Calculated properties

r2SCAN run on C5H5BF3NO in P-1 finished: r2SCAN gap without the coupling = 2.73 eV
r2SCAN run on Li3LaY2Te6 in C2/m finished: r2SCAN gap without the coupling = 1.33 eV
r2SCAN run on AcK2SbTe4 in P2/m finished: r2SCAN gap without the coupling = 1.40 eV
r2SCAN run on silver selenite in P21/c finished: r2SCAN gap without the coupling = 2.22 eV [observed: band gap = 3.72 eV (powder, diffuse reflectance)]
r2SCAN run on KTl2BiCl6 in R3 finished: r2SCAN gap without the coupling = 3.98 eV
r2SCAN run on B2 strontium oxide finished: r2SCAN gap without the coupling = 3.31 eV [observed: SrO (Fm-3m): band gap = 5.7 eV]
r2SCAN run on LiHfNiAl in F-43m finished: r2SCAN gap without the coupling = 0.88 eV
r2SCAN run on InSbS3 in Pnma finished: r2SCAN gap without the coupling = 1.69 eV